Compound & Space group & Case & Method & V/N [Å³ per atom] & lab value \\
\hline
Ca2Ga2Pt & C2/m, monoclinic & - & r2SCAN meta-GGA & 22.6 & - \\
Cu7Hg3 & C2/m, monoclinic & uniaxial [001] strain of -1.5% & DFT (PBEsol) & 14.0 & - \\
Ba3LaO4 & C2/m, monoclinic & - & r2SCAN meta-GGA & 19.9 & - \\
AsS2Ti & P-3m1, trigonal & - & r2SCAN meta-GGA & 21.7 & - \\
Na3Fe(CO3)(PO4) & P21/m & - & r2SCAN+U & 11.6 & volume 11.76 Å³/atom (diffraction) \\
AlNbRh2 & Fm-3m, cubic & - & r2SCAN meta-GGA & 14.9 & - \\
Cu2SbSc5 & I4/mcm, tetragonal & - & r2SCAN meta-GGA & 20.5 & - \\
Co3Cr & Pm-3m, cubic & - & r2SCAN meta-GGA & 10.2 & - \\